| Crystal | Symmetry | Case | Functional | Remark | Result | experimental value |
|---|---|---|---|---|---|---|
| Ti2Ru5GeB2 | P4/mbm | - | DFT (r2SCAN) | - | quadrupole coupling size (Ge) 32.9 MHz; highest NQR line (Ge) 5.48 MHz; field gradient Vzz (B) 0.15 ×10²¹ V/m²; field gradient's asymmetry (B) 0.22; quadrupole coupling size (B) 0.147 MHz; highest NQR line (B) 0.074 MHz | - |
| alpha-RuP$_4$ | No. 14 | calculated at 300 K | DFT (r2SCAN) | - | lattice thermal conductivity 21 W/(m K); isotopically pure lattice thermal conductivity 22 W/(m K); lattice thermal conductivity in 100 nm grains 11 W/(m K); lattice thermal diffusivity 9.8 mm²/s; isochoric heat capacity 2.16 MJ/(m³ K); heat capacity weighted anharmonic linewidth percent of frequency 0.45 | - |
| Ag$_2$MgGeS$_4$ | No. 7 | - | DFT (r2SCAN) | - | shear modulus 16 GPa; Young's modulus 45 GPa | - |
| C$_2$H$_6$CoO$_6$ | No. 14 | - | r2SCAN+U+rVV10 | - | distance to the next valence band of its spin 0.10 eV | - |
| AgMg$_2$InS$_4$ | No. 121 | (1 1 0) face, AgInS$_2$-terminated, with Mg$_2$S$_2$ beneath and, on the other side, Mg$_2$S$_2$-terminated, with AgInS$_2$ beneath | DFT (r2SCAN) | - | mean surface energy 0.58 J/m²; filled surface states above valence top 0.31 eV; mean tensile surface stress averaged over directions 0.1 N/m | - |
| Rb$_4$PbO$_4$ | No. 2 | - | hybrid DFT (HSE06) | - | theoretical band gap 3.13 eV | - |
| CrF$_3$ | No. 167 | - | r2SCAN0 | - | spin moment of Cr 2.43 μB | ordered moment 3 μB (for Cr, 4.2 K) |
| Ruddlesden-Popper NaYTiO$_4$ | No. 57 | (2 1 1) face, terminated by O (out of Na$_2$O), with 2 Na (out of Na$_2$O) and 2 O beneath | DFT (r2SCAN) | - | filled surface states above valence top 0.22 eV; empty surface states below conduction bottom 0.13 eV; tensile surface stress averaged over directions 1.1 N/m | - |
| CaYFeO4 | Cmc21 | (100) surface | r2SCAN+U | - | surface energy 0.98 J/m² | - |
| Ba$_4$AgAuO$_6$ | No. 63 | O self-interstitial, growth conditions most conducive to defect formation | r2SCAN with HSE06 band edges | further charges may be stable | formation energy with Fermi level at valence band top (charge 0) 1.42 eV; formation energy with Fermi level at valence band top (charge -1) 2.40 eV; formation energy with Fermi level at valence band top (charge -2) 4.62 eV | - |
| SrCuSn$_2$ | No. 63 | - | DFT (r2SCAN) | - | magnetic moment 0.00 μB per atom | - |
| ScNiPtCu | No. 47 | - | DFT (r2SCAN) | - | states at Fermi level with spin-orbit coupling 0.21 per eV per atom; cohesive energy with spin-orbit coupling 5.05 eV/atom | - |
| NaBrF$_4$ | No. 140 | - | DFT (r2SCAN) | - | electron mass (in the ab plane) 1.2 m_e; electron mass (along c) 1.2 m_e | - |
| Sb2Te2S | R-3m | - | GW (G0W0@HSE06) | - | theoretical band gap 0.55 eV | - |
| NbWRu2Co2 | Imm2, orthorhombic | - | hybrid DFT (HSE06) | - | volume 14.0 Å³ per atom | - |
| NaBS$_2$ | No. 167 | - | DFT (r2SCAN) | - | electron effective mass 2.50 electron masses | - |
| NaInSn$_2$Br$_6$ | No. 1 | - | r2SCAN+rVV10 | - | electrons per atom (filled shells, Br 4p) 5.4; band centre from the valence band top (filled shells, Br 4p) -2.11 eV | - |
| Mn$_3$Co$_4$Si | No. 139 | - | DFT (r2SCAN) | - | lowest plasma frequency of any direction 2.78 eV; highest plasma frequency of any direction 2.94 eV; plasma frequency along a 2.78 eV; plasma frequency along b 2.78 eV; plasma frequency along c 2.94 eV; root-mean-square Fermi velocity 2.47 10⁵ m/s | - |
| CsAuUTe$_3$ | No. 63 | - | r2SCAN+rVV10 | - | energy above hull 0.0 meV/atom; cohesive energy 3.98 eV/atom; density 7.49 g/cm³ | - |
| alpha-GeS | - | neutral Ge vacancy, germanium chemical potential at its upper limit | r2SCAN+rVV10 | - | unrelaxed formation energy 1.97 eV; change of net moment 0.0 μB | - |
| Br$_3$Cl | No. 2 | - | r2SCAN+rVV10 | - | volume 31.9 Å³ per atom | - |
| C$_{16}$H$_8$Br$_4$I$_3$S$_{12}$ | No. 2 | - | r2SCAN+rVV10 | - | theoretical band gap 0.00 eV | - |
| γ-CuBr | No. 216 | - | PET-MAD-S 1.6 (machine-learned potential) | without LO-TO splitting | highest zone-center phonon 136 cm⁻¹ | highest zone-centre phonon 135 cm⁻¹ (77 K, inelastic neutron scattering) |
| VCd$_3$ | No. 221 | - | BEEF-vdW | not the ground state | density of states within about 0.2 eV of the Fermi level 0.808 states/eV per atom; mean Fermi velocity 4.126 10⁵ m/s; spin polarisation near the Fermi level 28.33 %; largest spin moment on one atom 2.655 μB | - |